DFT results

1. Ag4SbSe5 (space group I4/m): r2SCAN energy above hull (E_hull) 27 meV/atom, energy of cohesion 2.80 eV/atom, D(EF) 0.49 per eV per atom, unenhanced Sommerfeld coefficient γ 11.4 mJ/(mol K²), crystal density 7.24 g/cc, formation energy with SOC -0.133 eV/atom
2. iron dititanate (FeTi2O5) (space group C2/c): r2SCAN+U vib. entropy (50 K) 5.6 J/(mol K), vib. entropy (100 K) 27.2 J/(mol K), vib. entropy (200 K) 85.6 J/(mol K), vib. entropy (298 K) 140.0 J/(mol K), vib. entropy (600 K) 259.2 J/(mol K), vib. entropy (1000 K) 356.0 J/(mol K)
3. GaPO3S (space group P1): r2SCAN heat capacity at constant volume (50 K) 21.6 J/(mol K), heat capacity at constant volume (100 K) 46.2 J/(mol K), heat capacity at constant volume (200 K) 82.2 J/(mol K), heat capacity at constant volume (298 K) 103.8 J/(mol K), heat capacity at constant volume (600 K) 132.0 J/(mol K), heat capacity at constant volume (1000 K) 142.2 J/(mol K)
4. CoNi2Pt6 (space group Fmmm): r2SCAN energy above hull (E_hull) 0.0 meV/atom, energy of cohesion 5.48 eV/atom, D(EF) 0.77 per eV per atom, unenhanced Sommerfeld coefficient γ 16.38 mJ/(mol K²), crystal density 17.83 g/cc, formation energy with SOC -0.120 eV/atom
5. Mg8ZnAl2 (space group Immm): r2SCAN energy above hull (E_hull) 45 meV/atom, energy of cohesion 2.02 eV/atom, D(EF) 0.34 per eV per atom, unenhanced Sommerfeld coefficient γ 8.7 mJ/(mol K²), crystal density 2.29 g/cc
6. Li4PbSnO6 (space group C2): r2SCAN vib. entropy (50 K) 18 J/(mol K), vib. entropy (100 K) 62 J/(mol K), vib. entropy (200 K) 163 J/(mol K), vib. entropy (298 K) 251 J/(mol K), vib. entropy (600 K) 436 J/(mol K), vib. entropy (1000 K) 583 J/(mol K)
7. rock-salt lead(II) sulfide (PbS): PBEsol orientation-averaged linear thermal expansion coefficient αL(300 K) 20.61 ×10⁻⁶ K⁻¹, Grüneisen parameter at 300 K 2.351, Cp(300 K) 50.46 J/(mol K), S(298.15 K) 89.94 J/(mol K) [observed: linear thermal expansion coefficient = 20.3 10⁻⁶/K (cubic), Grüneisen parameter = 1.98 (polycrystal, 320 K), heat capacity = 49.6 J/(mol K) (galena, 273 K), standard entropy = 91.2 J/(mol K) (298.15 K, evaluated compilation)]
8. Bi(HSeO3)(SeO3) (space group Cc): r2SCAN+rVV10 vib. entropy (50 K) 32 J/(mol K), vib. entropy (100 K) 82 J/(mol K), vib. entropy (200 K) 165 J/(mol K), vib. entropy (298 K) 230 J/(mol K), vib. entropy (600 K) 370 J/(mol K), vib. entropy (1000 K) 486 J/(mol K)
9. Nb2CSe2 (space group P-3m1), two-dimensional structure, 1-layer: PBEsol+DMFT electronic specific heat coefficient 2.430 mJ/(mol K²)
10. EuCr(PO4)2 (space group C2/c): r2SCAN+U energy above hull (E_hull) 2 meV/atom, D(EF) 0.43 per eV per atom, unenhanced Sommerfeld coefficient γ 12.2 mJ/(mol K²), crystal density 4.56 g/cc
11. Hf3TiSe5Te3 (space group P3m1), at 4 GPa: PBEsol+DMFT electronic specific heat coefficient 6.20 mJ/(mol K²)
12. a-HfLaAlOx (Hf:La:Al = 59:24:17): r2SCAN+rVV10 (remark: a learned potential made the glass) phonon entropy at 300 K 2.50 k_B per atom, zero-point energy 66.9 meV/atom
13. IrRu7 (space group Fm-3m): PBEsol+DMFT electronic specific heat coefficient 22.864 mJ/(mol K²)
14. barium aluminum niobate (Ba2AlNbO6) (space group Fm-3m): r2SCAN heat capacity at constant volume (50 K) 26 J/(mol K), heat capacity at constant volume (100 K) 78 J/(mol K), heat capacity at constant volume (200 K) 158 J/(mol K), heat capacity at constant volume (298 K) 197 J/(mol K), heat capacity at constant volume (600 K) 234 J/(mol K), heat capacity at constant volume (1000 K) 244 J/(mol K)
15. CoNi7 (space group Fm-3m), (001) plane strained biaxially by -0.5%: PBEsol+DMFT electronic specific heat coefficient 175.76 mJ/(mol K²)
16. GdNiIn5 (space group P4/mmm): r2SCAN, quasi-harmonic to first order, at constant pressure, with the electrons' part, if any heat capacity at constant pressure at 300 K (r2SCAN) 177.1 J/(mol K)
17. K2Os3O5Cl7 (space group C2/c): r2SCAN energy above hull (E_hull) 0.0 meV/atom, energy of cohesion 4.14 eV/atom, D(EF) 0.09 per eV per atom, unenhanced Sommerfeld coefficient γ 3.7 mJ/(mol K²), crystal density 4.64 g/cc, formation energy with SOC -1.248 eV/atom
18. CaAuZn (space group Imm2): r2SCAN energy above hull (E_hull) 21 meV/atom, energy of cohesion 2.96 eV/atom, D(EF) 0.50 per eV per atom, unenhanced Sommerfeld coefficient γ 3.54 mJ/(mol K²), crystal density 7.81 g/cc, formation energy with SOC -0.650 eV/atom
19. La(BF4)3 (space group P63/m): r2SCAN vib. entropy (50 K) 46 J/(mol K), vib. entropy (100 K) 125 J/(mol K), vib. entropy (200 K) 253 J/(mol K), vib. entropy (298 K) 352 J/(mol K), vib. entropy (600 K) 574 J/(mol K), vib. entropy (1000 K) 762 J/(mol K)
20. Lu2Co3Si5 (space group C2/c): r2SCAN energy above hull (E_hull) 0.0 meV/atom, energy of cohesion 5.31 eV/atom, D(EF) 0.30 per eV per atom, unenhanced Sommerfeld coefficient γ 7.0 mJ/(mol K²), crystal density 7.87 g/cc
21. V2MnRu (space group Fm-3m): r2SCAN energy above hull (E_hull) 48 meV/atom, energy of cohesion 4.97 eV/atom, D(EF) 0.76 per eV per atom, unenhanced Sommerfeld coefficient γ 7.16 mJ/(mol K²), crystal density 7.97 g/cc
22. FeNiRhGa (space group F-43m): r2SCAN energy above hull (E_hull) 70 meV/atom, energy of cohesion 4.75 eV/atom, D(EF) 0.98 per eV per atom, unenhanced Sommerfeld coefficient γ 9.20 mJ/(mol K²), crystal density 9.42 g/cc
23. Ca7Pd2Ag2 (space group Imm2): r2SCAN energy above hull (E_hull) 35 meV/atom, energy of cohesion 2.98 eV/atom, D(EF) 0.48 per eV per atom, unenhanced Sommerfeld coefficient γ 12.5 mJ/(mol K²), crystal density 3.74 g/cc
24. strontium vanadate fluorapatite (SVAP) (Sr5V3O12F): r2SCAN vib. entropy (50 K) 46 J/(mol K), vib. entropy (100 K) 153 J/(mol K), vib. entropy (200 K) 349 J/(mol K), vib. entropy (298 K) 498 J/(mol K), vib. entropy (600 K) 813 J/(mol K), vib. entropy (1000 K) 1067 J/(mol K)